Computed values

[r²SCAN+rVV10] KNa₄Sb₄ (Immm): lowest plasma energy ħω_p over all polarisations = 2.35 eV, solar absorptance α_s (flat surface) = 44 %, plasmonic FOM (−Re ε/Im ε) at 555 nm = 0.87, reflectivity at 555 nm = 45 %, reflectance difference between polarizations at 555 nm = 79 points
[phonons alone in PBEsol, at 300 K] SrYS₂ (P4/nmm): electron mean free path λ (300 K) = 4.4 nm
[r2SCAN] Li₃Si (P6₃/mmc): D_calc = 1.21 g/cm³, E_compound − E_competing phases = 124 meV per atom, cohesion energy = 2.50 eV per atom, D(E_F) = 0.50 per eV per atom
[linear response in r²SCAN] LiCuSb (F-43m): r2SCAN electron-phonon coupling strength = 0.34
[r2SCAN] TaVRe (I4mm): bulk modulus K = 261 GPa
[r²SCAN+rVV10] Lu(OH)₂Cl (P2₁/m): D_calc = 6.02 g/cm³, E_compound − E_competing phases = -44 meV per atom, cohesion energy = 5.03 eV per atom
[PBEsol] ZrPtGe (F-43m), (111) biaxial strain, ε = +2%: shear modulus (VRH average) = 61.29 GPa, Young's modulus (Voigt–Reuss–Hill average) = 160.8 GPa, energy difference ΔE with respect to the unstrained lattice = 12.51 meV per atom, average of the two in-plane principal stresses (tension taken as positive) = 5.373 GPa, ν_VRH = 0.312
[GW (G₀W₀@PBE)] In₂AlP₂As (I-4m2): calculated E_g = 1.58 eV
[r²SCAN+rVV10 fit to orders, mean field] CsNiI₃ (Pm-3m): T_N^MF (total-energy mapping) = 879 K
[r2SCAN] La₂Cu₂O₅ (Pbam): D_calc = 7.22 g/cm³, E_compound − E_competing phases = 14 meV per atom, cohesion energy = 5.70 eV per atom
[PBE+D3(BJ)] A-type lanthanum oxide, uniaxially strained by -1% along [11-20]: calculated smallest valence-to-conduction band gap at the same k-point = 3.987 eV [experiment: La2O3 (C-form, Ia-3): optical gap = 5.6 eV (film, onset of strong absorption, UV absorption edge)]
[a learned potential, quasi-harmonic to first order, on a structure that the potential relaxed and DFT didn't] ε-iron oxyhydroxide: mean linear thermal expansivity at room temperature calculated with a machine-learned force field (MLFF) = 8.9 ppm/K, mean linear thermal expansion coefficient from 300 to 1000 K predicted by a machine-learning potential = 11.3 ppm/K, Grüneisen γ (300 K, ML potential) = 1.32, α_V K_T (300 K, ML potential) = 4.05 MPa/K, linear thermal expansion coefficient along the a axis at room temperature from a machine-learning potential = 6.6 ppm/K, linear thermal expansion coefficient along the b axis at room temperature from a machine-learned potential = 14.0 ppm/K [experiment: linear thermal expansion coefficient = 8.67 10⁻⁶/K (300 K, synchrotron X-ray diffraction)]
[r2SCAN] Fe6Co9Cu (Pm-3m): largest atom-resolved magnetic moment = 3.06 μB, μ_0M_s = 2.19 T, abs((N_↑ − N_↓)/(N_↑ + N_↓)) at E_F = 13 %, E(lowest non-FM order) − E(FM) = 318 meV per magnetic atom
[r2SCAN] TiTa2NbB4 (Pmm2): heat of formation = -0.90 eV per atom
[r2SCAN] Co5H (P-3m1): D_calc = 8.81 g/cm³, cohesion energy = 4.28 eV per atom, D(E_F) = 0.84 per eV per atom
[PBE] TiFe₆Co₃ (Pmmm): D_calc = 7.86 g/cm³, E_compound − E_competing phases = 35 meV per atom, cohesion energy = 5.09 eV per atom, D(E_F) = 0.66 per eV per atom
[r2SCAN] CaMoB4 (P6/mmm): electrical resistivity due to phonon scattering at room temperature in the direction of highest conductivity, calculated with r²SCAN = 11.07 μΩ·cm, resistivity ratio of the least conductive to the most conductive direction at the r2SCAN level = 4.02, phonon-limited electrical resistivity at 77 K from the Ziman formula = 1.05 μΩ·cm, r2SCAN phonon-limited TCR at room temperature = 0.496 % per K, r2SCAN Drude scattering time τ at room temperature = 15.5 fs, Drude plasma frequency calculated with r2SCAN = 4.63 eV
[r2SCAN] bismuth sulfochloride (Pnma): electron band mass = 0.59 mₑ
[r²SCAN+rVV10] Li2Mn2AlP3 (Imm2): largest atom-resolved magnetic moment = 3.70 μB, μ_0M_s = 0.00 T, E(lowest non-FM order) − E(FM) = -537 meV per magnetic atom
[PET-OMAD-S (machine-learned potential)] GaIn₂P₃ (P3m1): bulk modulus K = 68 GPa
[Tersoff (force field)] Si₆C (R3m), uniaxially strained by -0.75% along [11-20]: energy difference ΔE with respect to the unstrained lattice = 0.530 meV per atom, uniaxial stress σ (positive in tension) = -1.342 GPa
[r²SCAN+rVV10] Rb₃Mo₂Br₉ (R3m): heat of formation = -1.32 eV per atom
[PBEsol] ordered Mg₃Sb₀.₅As₁.₅ (Cm): D_calc = 3.680 g/cm³, mean nearest-neighbor separation = 2.677 Å, unit-cell parameter a = 15.51 Å, length of lattice vector b = 4.349 Å, c lattice constant = 7.495 Å, conventional-cell β = 118.5 degrees
[r²SCAN+U] Rb₂FeBr₄ (P-1): D_calc = 3.53 g/cm³, E_compound − E_competing phases = -1 meV per atom
[LDA] Li6CO (P-6m2): N(E) within ~0.2 eV of E_F = 0.113 states/eV per atom
[r²SCAN0] Zr₃GeO₈ (Cmmm): calculated maximum bandgap in the neighbourhood of the Fermi energy = 5.144 eV, calculated occupied-unoccupied gap = 5.144 eV
[r2SCAN] CsSrAs (P4/nmm), element: Sr: minimum frequency of the Γ-point optical and cell-doubling zone-boundary phonons (r2SCAN) = 12 cm⁻¹
[r²SCAN+rVV10] Cs2NaCoCl6 (Fm-3m): D_calc = 3.63 g/cm³, E_compound − E_competing phases = 9 meV per atom, cohesion energy = 3.34 eV per atom
[r2SCAN] Hf₆GeAs₂ (P-62m): D_calc = 12.46 g/cm³, cohesion energy = 6.10 eV per atom, D(E_F) = 0.29 per eV per atom
[PBEsol] ordered Rb₀.₅K₀.₅MgF₃ (Fm-3m): atomic volume = 13.0 Å^3/atom
[PBEsol] PbSrZr2O6 (P4/mmm): calculated smallest valence-to-conduction band gap at the same k-point = 3.107 eV
[HSE06] sodium orthovanadate (Pmn2₁): calculated E_g = 5.75 eV